Computed values

When Al₂CoCuPt₄ (Amm2) is calculated with PBEsol, the net magnetization is 0.2 μB/atom.

We ran r2SCAN on YCdGe (P63/mmc) and found that its formation energy per atom is -0.5 eV/atom.

When P₁₃Se₁₁Zr₁₂ (Pmm2) is calculated with r2SCAN+rVV10, the volume per atom is 19 A^3/atom.

We ran AFQMC on cohesion (against r2SCAN) on AgF₄K (C2/m) and found that its AFQMC correction to the cohesive energy is -0.18 eV/atom.

We ran r2SCAN on LuO₃Pr perovskite and found that its volume per atom is 14 A^3/atom.

When B2 CoFe (Pm3̄m) is calculated with EAM (force field), the bulk modulus B is 188 GPa. As measured, CoFe (Pm-3m) has a bulk modulus of 188 GPa (300 K).

When Hf₃N₄Y (P6₃/mmc) is calculated with r2SCAN, the formation energy per atom is -1.9 eV/atom.

We ran r2SCAN+rVV10 on Cu₂SiTe₄Zn (Pmm2) and found that its ρ_calc is 5.77 g/cm^3, its energy relative to the most stable decomposition products is 41 meV per atom, its cohesive energy E_c is 3.27 eV/atom and its N(E_F) is 0.10 per eV per atom. When Cu2SiTe4Zn (stannite, I-42m) is measured, the density is 5.77 g/cm³ (300 K, X-ray).

When Ga₂InN₃ (I4̄m2) is calculated with PBEsol on HSE06 bands+SOC, the isotropically averaged electron mobility μ_e at room temperature is 2056 cm²/Vs, the electron mobility perpendicular to the c axis at room temperature is 2016 cm²/Vs, the electron mobility μ_e in the c direction at room temperature is 2135 cm²/Vs, the directionally averaged hole mobility at room temperature is 100.3 cm²/Vs, the hole mobility within the (001) plane at room temperature is 104.9 cm²/Vs and the c-axis μ_p at room temperature is 90.99 cm²/Vs. When Ga2InN3 (alloy, P63mc) is measured, the electron mobility is 30 cm²/(V s) (film, doped, 300 nm, 1.7e+19 carriers per cm³, in the basal plane, 295 K, Hall mobility, mid-infrared optical Hall effect) and the electron mobility is 65 cm²/(V s) (film, doped, 300 nm, 1.7e+19 carriers per cm³, along c, 295 K, Hall mobility, mid-infrared optical Hall effect).

When hcp Cd (P6₃/mmc) is calculated with PBEsol, the elastic stiffness constant C13 is 36.41 GPa, the elastic stiffness constant C33 is 48.77 GPa, the elastic stiffness constant C44 is 12.07 GPa, the ν_VRH is 0.333, the longitudinal wave speed c_L in a polycrystal is 3.060 km/s and the transverse sound velocity v_t of the polycrystalline aggregate is 1.532 km/s. Measurements on it find a C13 of 38.3 GPa, a C33 of 51.4 GPa (hcp, single crystal), a C44 of 19.85 GPa (single crystal, 300 K), a Poisson's ratio of 0.3 (polycrystal, 295 K), a longitudinal speed of sound of 2.78 km/s (plate (bulk) velocity) and a transverse speed of sound of 1.5 km/s (polycrystal, 293 K).

When ordered Al₀.₅In₀.₅N (R3̄m) is calculated with PBEsol, the static relative permittivity is 29.

When the ZIF built from Cd nodes and linkers having F in positions 2, 4 and 5 is calculated with r2SCAN-D4, the mass density (ρ) is 1.19 g/cm^3.

When MnO₃Tc (R3c) (double counting: following, kelvin: 600) is calculated with PBEsol+DMFT at 600 K, the magnetic-ion contribution to the states at the poorer edge of the DMFT gap (0 if there is no gap or a wide band sets it) is 71 %.

We ran r2SCAN on C₂SY₂ (C2/m) and found that its net magnetization is 0.0 μB/atom.

When O₁₁P₂SiSn₂Tl₄ (P2₁) is calculated with r2SCAN+rVV10, the ρ_calc is 6.12 g/cm^3 and the cohesive energy E_c is 4.89 eV/atom.

We ran PBEsol on MoTaW₂ (F4̄3m) (remark: doubtful) and found that its λ_e-ph is 0.209.

When Ga₂N₄ScY (P4mm) is calculated with PBE (remark: doubtful: it includes the strain energy of another functional's geometry), the formation energy per atom is -1.0 eV/atom.

We ran PBEsol on rock-salt ClLi and found that its static relative permittivity is 11. Experimentally, ClLi (Fm-3m) has a static permittivity of 12 (table mostly at 300 K).

When rock-salt CTa (Fm3̄m) ((001) in-plane biaxial strain of -1.6%) is calculated with MACE-MPA-0 (machine-learned potential) (remark: without LO-TO splitting), the highest optical phonon frequency at Γ is 510 1/cm.

We ran SevenNet-l3i5+D3(BJ) (machine-learned potential) on Ga₃O₆Sb (R3) and found that its frequency of the lowest Γ-point optical mode (negative values denote imaginary frequencies) is 122.3 1/cm.

When CsRbBr5Cl (Pmn21) is calculated with r2SCAN+rVV10, the ρ_calc is 3.89 g/cm^3, the energy relative to the most stable decomposition products is 5 meV per atom and the cohesive energy E_c is 2.43 eV/atom.

We ran r2SCAN+U+rVV10 on Cl₆LiTi₂ (C2) and found that its ρ_calc is 2.64 g/cm^3 and its energy relative to the most stable decomposition products is 29 meV per atom.

We ran PBE on rutile GeO2 (P42/mnm) (-3.6% biaxial strain in the (001) plane) and found that its E_strain is 26.08 meV per atom and its average of the two in-plane principal stresses (tension taken as positive) is -12.46 GPa.

We ran r2SCAN on Al₂Pd (Fm3̄m) and found that its plasma energy (minimum over polarisation directions) is 8.53 eV, its flat-surface absorptance averaged over the solar spectrum is 17 %, its −Re(ε)/Im(ε) at a wavelength of 633 nm is 5.09, its optical reflectivity at a wavelength of 633 nm is 91 % and its daylight transmittance at a film thickness of 10 nm is 60 %.